Formula  Symmetry  System  Theory  Remark  Result  experiment
Cs3InBi2  Ibam  -  r²SCAN+rVV10  -  NN In–Bi separation 3.01 Å; NN Cs–Bi separation 3.80 Å  -
CrCo7  #123  biaxially strained by -1.5% in the (001) plane  DFT (PBEsol)  doubtful  volume per atom 10.2 Å³ per atom  -
MgIn2Te2Se2  #5  -  r²SCAN+rVV10  -  rate of change of the band gap with pressure 29.1 meV/GPa; computed volumetric deformation potential of the energy gap -0.86 eV; computed logarithmic volume derivative of the minimum direct bandgap -0.86 eV; bulk modulus 29.6 GPa  -
TlBiZn2Cl8  #148  -  r²SCAN+rVV10  -  principal EFG component Vzz at the Zn site -5.08 ×10²¹ V/m²; Zn quadrupolar asymmetry parameter ηQ 0.00; magnitude of e²qQ/h at the Zn site 15.0 MHz; highest Zn NQR frequency 4.50 MHz  -
Mg2Co3CrS8  #166  -  DFT (r2SCAN)  -  rms vibrational amplitude of magnesium along a single axis at T = 298 K 0.088 Å; rms vibrational amplitude of cobalt along a single axis at T = 298 K 0.068 Å; rms vibrational amplitude of chromium along a single axis at T = 298 K 0.076 Å; rms vibrational amplitude of sulfur along a single axis at T = 298 K 0.079 Å  -
Bi2CuMnO6  #5  -  r²SCAN+U  without LO-TO splitting  ω_max(Γ) 622 cm⁻¹  -
Ti2BiS  #160  -  DFT (r2SCAN)  -  Drude plasma energy ħΩ_p 3.78 eV; rms Fermi velocity ⟨v_F²⟩^(1/2) 3.62 ×10⁵ m/s; ρλ 13.7 ×10⁻¹⁶ Ω m²; lowest Drude plasma frequency 3.76 eV; ωp,max 3.81 eV; product of resistivity and electron mean free path along the most favourable axis 13.2 ×10⁻¹⁶ Ω m²  -
Ta3SeI4Br3  #156  -  r²SCAN+rVV10  -  Ta 5d electron count per atom (filled states) 3.9; centre of gravity of the occupied Ta 5d states with respect to the top of the valence band -2.45 eV; Se 4p electron count per atom (filled states) 4.3; centre of gravity of the occupied Se 4p states with respect to the top of the valence band -3.11 eV; I 5p electron count per atom (filled states) 5.2; centre of gravity of the occupied I 5p states with respect to the top of the valence band -2.86 eV  -
troilite (iron(II) sulfide)  -  -  DFT (r2SCAN)  -  K/G 2.88; longitudinal wave velocity 5.06 km s⁻¹; transverse sound velocity 2.47 km s⁻¹; Debye-averaged speed of sound 2.77 km s⁻¹; T_Debye 334 K; κ_min 0.91 W m-1 K-1  FeS (tetragonal anti-PbO type, P4/nmm): Debye temperature 257 K (single crystal, calorimetric, relaxation calorimetry)
K2PdH4  #139  -  DFT (r2SCAN)  -  volume per atom 18.5 Å³ per atom  -
NbFeSn2  #107  -  DFT (r2SCAN)  -  Sn 5p electron count per atom (filled states) 2.7; centre of gravity of the occupied Sn 5p states with respect to the Fermi energy -3.74 eV  -
wurtsalt ZnZrN2  -  -  DFT (r2SCAN)  -  maximum longitudinal piezoelectric coefficient e33* 2.28 C/m2; maximum longitudinal piezoelectric coefficient d33* 11.9 pC/N; maximum shear piezoelectric coefficient d 23.3 pC/N; abs(dh) 0.7 pC/N; longitudinal piezoelectric g constant maximised over direction 30.0 mV m/N; highest thickness coupling coefficient k_t² 3.7 %  -